## cubic Rh₃Sn (Pm3̄m)
r2SCAN results
room-temperature resistivity: 21.6 micro-ohm cm

## trigonal PdF₃ (palladium(II,IV) fluoride) (P321), T = 300 K
r2SCAN results
median mean free path of heat carriers: 11 nm
median phonon group velocity (heat-carrying modes): 2.1 km/s
median τ of heat-carrying phonons: 4.5 ps

## alpha-tin(II) sulfide, at 1.5 GPa
PET-OMAD-S (machine-learned potential) results
remark: doubtful: it relaxed to a cell whose proportions differ from the given one's by over 8%
mean atomic volume: 22.4 Å3/atom
measured: SnS (Pnma) at ambient pressure: volume 24.31 Å³/atom (diffraction)

## orthorhombic NbAsS (Immm)
optB88-vdW results
electronic DOS in a window of about ±0.2 eV centered on the Fermi energy: 0.796 states/eV per atom

## ZrZnPb2 (P4/mmm), at 1.5 GPa
HSE12s+SOC results
electronic DOS in a window of about ±0.2 eV centered on the Fermi energy: 0.525 states/eV per atom

## monoclinic La₃Pt₄Ga₂ (C2/m)
r2SCAN results
N(E_F) with SOC: 0.56 per eV per atom

## tetragonal V₅Mn₄Ir (P4/mmm)
r2SCAN results
R at λ = 450 nm: 49 %
R at λ = 550 nm: 49 %
R at λ = 633 nm: 53 %
R at λ = 650 nm: 54 %

## tetragonal TlSn₂Cl₅ (I4/mcm)
r²SCAN + spin-orbit coupling results
spin-orbit-induced spin splitting in the valence band: 0.00 meV
linear spin-splitting coefficient for holes: 0.00 eV Å
spin splitting Δ_CB: 0.00 meV
SOC-induced spin-splitting parameter α (conduction band): 0.00 eV Å

## chalcopyrite copper gallium selenide (I4̄2d)
r2SCAN results
κ_L along the highest-κ direction at room temperature (r2SCAN, BTE): 8.81 W/(m·K)

## trigonal RuAl₅ (P3̄m1)
PBEsol results
second-order elastic constant C33: 187.1 GPa
second-order elastic constant C44: 44.27 GPa
Voigt-Reuss-Hill Poisson ratio ν_VRH: 0.272
aggregate compressional wave velocity V_P: 6.503 km/s
S-wave velocity of the polycrystalline material: 3.637 km/s
Θ_D (elastic): 484.0 K

## rock-salt lead(II) selenide (Fm3̄m), point defect V_{Se}
DD-RSH-CAM results
remark: further charges may be stable
trap level E_t − E_v (2+/+): 0.53 eV
trap depth E_c − E_t (2+/+): 0.00 eV
trap level E_t − E_v (+/0): 0.53 eV
donor ionization energy (+/0): 0.00 eV

## orthorhombic Rb₂SiAs₂ (Ibam)
a fit to the RPA's screening (on r²SCAN's bands) results
inverse range of the dielectric screening: 1.12 Å⁻¹

## hexagonal Ca₆Ir₅Al₇ (P6₃/mcm)
r2SCAN results
unscreened intraband plasma energy: 2.10 eV
lowest volume plasmon energy E_p: 15.36 eV
α_s (opaque sample): 46 %
T_lum (film thickness 10 nm): 30 %
width of the photon-energy range with hyperbolic dispersion: 0.00 eV
⟨ε_2^inter⟩ (800–2500 nm): 33

## V5Si3 (I4/mcm), dilute P solute
r2SCAN results
remark: it replaces Si
E_sol at the solubility limit: -0.12 eV
volume difference relative to the pure host: -2.1 Å³ per solute atom

## BaAg2GeTe3Se (P1)
r²SCAN+rVV10 results
average on-site force constant of Ag: 48 N/m
average on-site force constant of Ba: 50 N/m
average on-site force constant of Ge: 177 N/m
average on-site force constant of Te: 93 N/m
average on-site force constant of Se: 95 N/m

## SrMo₀.₅Ru₀.₅O₃ (Pm3̄m), disordered solid solution
r²SCAN+U results
alloy formation energy relative to the end members: -26.8 meV/atom
regular solution parameter Ω: -0.537 eV per shared site
spin magnetisation per atom: 0.00 μB/atom
mass density: 6.25 g/cm³
unit-cell volume increase over the Vegard value: -1.0 %